DFT results

CdHg₂ZnTe₄ in I4̄, #82 was studied in CAM-B3LYP, where its calculated min. direct gap equals 2.972 eV.
CaZnAsI in R3̄m, #166 was studied in HSE06+D3, where its calculated min. direct gap equals 1.550 eV.
Within HSE06, InAl2AsSb2 in P3m1 is found to have a calculated min. direct gap of 0.418 eV, a hole effective mass m_h* harmonically averaged over directions of 0.158 mₑ, an arithmetic mean of the Voigt and Reuss shear moduli of 31.12 GPa, a Hill Young's modulus E_H of 78.65 GPa, an elastic tensor component C11 of 100.1 GPa and an elastic tensor component C12 of 33.38 GPa.
C₁₀HgMn₂O₁₀ in P1̄, #2 was studied in r²SCAN+rVV10, where its calculated min. direct gap equals 3.126 eV.
Within PBEsol0, Pb₆SnSSe₆ in R3m, #160 is found to have a calculated min. direct gap of 0.879 eV.
wolframite InTaO4 in P2/c (-1% uniaxial strain along [100]) was studied in vdW-DF2, where its calculated min. direct gap equals 3.820 eV.
ZrSn₂S₂Se₄ in P3m1, #156 was studied in M06-SX, where its calculated min. direct gap equals 1.884 eV.
Cs3Au2I in P4/mmm was studied in N12-SX, where its calculated min. direct gap equals 2.736 eV.
pyrochlore Lu₂Sn₂O₇ was studied in HISS+SOC, where its calculated min. direct gap equals 5.357 eV.
Within r²SCANh, LiBiOSe in P4/nmm, #129 is found to have a calculated min. direct gap of 2.302 eV.
Within EV93, Si₂CN₄ in Aea2, #41 ((001) plane strained biaxially by +1%) is found to have a calculated min. direct gap of 4.758 eV.
Within r²SCAN+D3(BJ), Y₂Se₃ in R3̄m, #166 is found to have a calculated min. direct gap of 2.661 eV.
vacancy-ordered double perovskite Cs₂TeBr₆ in Fm3̄m, #225 was studied in DD-r²SCANH, where its calculated min. direct gap equals 3.912 eV.
Within HSE06, ZnSnSCl₂ in Cmcm, #63 ([001] axis strained uniaxially by -0.8%) is found to have a calculated min. direct gap of 3.361 eV.
Within GW (G0W0@HSE06), TaRhGe in F4̄3m, #216 is found to have a calculated min. direct gap of 2.182 eV.
BaCuPS₄ in I4̄, #82 was studied in HSE06, where its calculated min. direct gap equals 3.490 eV.
Within r²SCAN, Cd₆PbTe₇ in R3m, #160 is found to have a calculated min. direct gap of 1.182 eV.
Within AM05, InGaP₂ in P3m1, #156 ((0001) plane strained biaxially by +0.75%) is found to have a calculated min. direct gap of 0.581 eV. In experiments on unstrained Ga0.5In0.5P (alloy, F-43m), the band gap is 1.9 eV (298 K, direct, random alloy (disordered Ga/In)).
Na2PdC2 in P-3m1 (-3.6% uniaxial strain along [0001]) was studied in r²SCAN, where its calculated min. direct gap equals 0.824 eV. In experiments on unstrained Na2PdC2 (P-3m1), the smallest direct gap is 2.09 eV (powder, diffuse reflectance).
Within HSE06, wurtzite MgTe is found to have a calculated min. direct gap of 3.295 eV. In experiments on MgTe (P63mc), the band gap is 3.49 eV (β, wurtzite, direct).
Ti₂Pt₂GeSn in R3m, #160 was studied in r²SCAN, where its calculated min. direct gap equals 1.342 eV.
Li₃AcAs₂ in P3̄m1, #164 was studied in HSE06, where its calculated min. direct gap equals 1.462 eV, its hole effective mass m_h* harmonically averaged over directions equals 0.354 mₑ, its arithmetic mean of the Voigt and Reuss shear moduli equals 39.13 GPa, its Hill Young's modulus E_H equals 93.60 GPa, its elastic tensor component C11 equals 109.2 GPa and its elastic tensor component C12 equals 19.66 GPa.
Zn₂SnGeW₂O₁₂ in P3̄, #147 was studied in PBEsol+U, where its calculated min. direct gap equals 2.530 eV.
PbTe in P6₃/mmc, #194 (+2% strain along [0001], no Poisson relaxation) was studied in r²SCAN, where its calculated min. direct gap equals 0.623 eV. As measured, unstrained PbTe (rocksalt, Fm-3m) has a smallest direct gap of 0.32 eV (300 K, direct).
CaSnO₂S in P4mm, #99 was studied in PBEsol, where its calculated min. direct gap equals 0.684 eV.
Within r²SCAN+rVV10, PtSnSeS₂ in C2/m, #12 ((010) plane strained biaxially by -0.75%) is found to have a calculated min. direct gap of 1.355 eV.
Within HSE06, CsNaCdS₂ in I4̄m2, #119 is found to have a calculated min. direct gap of 2.786 eV.
Bi₃InS₆ in R3m, #160 ((0001) plane strained biaxially by +3%) was studied in N12, where its calculated min. direct gap equals 0.806 eV.
Within WC, the (110) surface of KInSe in Cmcm (11.8 Å film) is found to have a calculated min. direct gap of 0.337 eV.
Within HSE06, the (110) surface of La3AuS6 in P-1 (14.2 Å film) is found to have a calculated min. direct gap of 1.571 eV.
Within TPSSh, Na₂SrSnBr₆ in R3, #146 is found to have a calculated min. direct gap of 4.217 eV.
Zn₅STe₄ in I4̄, #82 was studied in evGW0@r²SCAN, where its calculated min. direct gap equals 2.580 eV and its median photon energy hν for optical transitions equals 5.795 eV.